monoclinic BP₃O₆N₂ (#5) was studied in DFT-HSE06, where its calculated direct gap Eg^dir equals 7.83 eV. Measurements on GaN (P63mc) find a band gap of 3.39 eV (bulk). Within G0W0@HSE06, wurtzite gallium nitride (#186) (based on the r2SCAN crystal structure) is found to have a calculated direct gap Eg^dir of 3.82 eV. C4H12I5N (C2/c) was studied in DFT-HSE06, where its calculated direct gap Eg^dir equals 1.94 eV, its calculated band gap in the presence of spin-orbit coupling equals 1.74 eV and its calculated minimum direct band gap with spin-orbit coupling equals 1.74 eV. Within DFT-HSE06, monoclinic C₁₄H₁₆N₂O₂ (#4) is found to have a calculated direct gap Eg^dir of 4.26 eV and a calculated band gap in the presence of spin-orbit coupling of 4.22 eV. K2FeCl5·H2O (Pnma) was studied in DFT-HSE06, where its calculated direct gap Eg^dir equals 3.20 eV. When AlF3 (R-3c) is measured, the band gap is 11.0 eV (approximate value). Within DFT-HSE06, AlF3 (P1) is found to have a calculated direct gap Eg^dir of 9.31 eV. orthorhombic MgH₄C₄O₆ (#23) was studied in DFT-HSE06, where its calculated direct gap Eg^dir equals 6.46 eV and its calculated band gap in the presence of spin-orbit coupling equals 6.22 eV. monoclinic CuNi₂PtO₅ (#11) was studied in r²SCAN+U, where its calculated direct gap Eg^dir equals 1.03 eV. Within DFT-HSE06, tetragonal CsNaMg₂Bi₂ (#99) is found to have a calculated direct gap Eg^dir of 0.75 eV, a calculated band gap in the presence of spin-orbit coupling of 0.05 eV and a calculated minimum direct band gap with spin-orbit coupling of 0.16 eV. Within r²SCANh, monoclinic Ga₂Se₅ (#5) is found to have a calculated direct gap Eg^dir of 2.31 eV, a calculated band gap in the presence of spin-orbit coupling of 2.16 eV, a ρ of 4.69 g/cm³ and a formation energy with respect to competing phases of 32 meV per atom. trigonal TlCrGe₂Cl₈ (#147) was studied in DFT-HSE06, where its calculated direct gap Eg^dir equals 3.27 eV and its calculated band gap in the presence of spin-orbit coupling equals 3.07 eV. When Cu2CdGeS4 (Pmn21) is measured, the band gap is 2.05 eV (orthorhombic). wurtzstannite copper cadmium germanium sulfide was studied in DFT-HSE06, where its calculated direct gap Eg^dir equals 1.72 eV. Within DFT-HSE06, orthorhombic BaSr₂O₃ (#71) is found to have a calculated direct gap Eg^dir of 3.95 eV. johachidolite (CaAlB₃O₇) was studied in GW (G0W0@r²SCAN), where its calculated direct gap Eg^dir equals 8.80 eV, its quasiparticle weight at the valence band maximum equals 0.82 and its quasiparticle renormalization factor Z at the CBM equals 0.87. Within HSE06+D3, tetragonal Cd₂GeSiP₄ (#82) is found to have a calculated direct gap Eg^dir of 2.00 eV, a calculated band gap in the presence of spin-orbit coupling of 1.99 eV, a ρ of 4.43 g/cm³ and a formation energy with respect to competing phases of 0 meV per atom. Within DFT-HSE06, orthorhombic PbN₂S₂ (#19) is found to have a calculated direct gap Eg^dir of 1.83 eV, a calculated band gap in the presence of spin-orbit coupling of 1.70 eV and a calculated minimum direct band gap with spin-orbit coupling of 1.79 eV. Within DFT-HSE06, hexagonal Cs₃VF₈ (#186) is found to have a calculated direct gap Eg^dir of 1.71 eV and a calculated band gap in the presence of spin-orbit coupling of 1.68 eV. Within DFT-HSE06, triclinic Li₂V₃O₆ (#1) is found to have a calculated direct gap Eg^dir of 2.09 eV. When Ga4SnS7 (Pc) is measured, the band gap is 3.1 eV. Within LC-ωPBE, Ga4SnS7 (Pc) (on the r2SCAN structure) is found to have a calculated direct gap Eg^dir of 8.30 eV. Measurements on RbVO3 (Pbcm) find a band gap of 3.1 eV (powder, 295 K, diffuse reflectance). Within DFT-HSE06, orthorhombic rubidium metavanadate (#57) is found to have a calculated direct gap Eg^dir of 4.72 eV and a calculated band gap in the presence of spin-orbit coupling of 4.68 eV. orthorhombic LiSrN (#62) was studied in DFT-HSE06, where its calculated direct gap Eg^dir equals 1.66 eV and its calculated band gap in the presence of spin-orbit coupling equals 1.63 eV. monoclinic AcGaTiO₅ (#15) was studied in DFT-HSE06, where its calculated direct gap Eg^dir equals 4.54 eV, its calculated band gap in the presence of spin-orbit coupling equals 4.47 eV and its calculated minimum direct band gap with spin-orbit coupling equals 4.49 eV. Within DFT-HSE06, triclinic CaVO₃ (#2) is found to have a calculated direct gap Eg^dir of 1.61 eV. monoclinic tin(II) tetrafluoroborate (#12) was studied in r²SCAN+rVV10, where its calculated direct gap Eg^dir equals 5.69 eV and its calculated band gap in the presence of spin-orbit coupling equals 5.26 eV.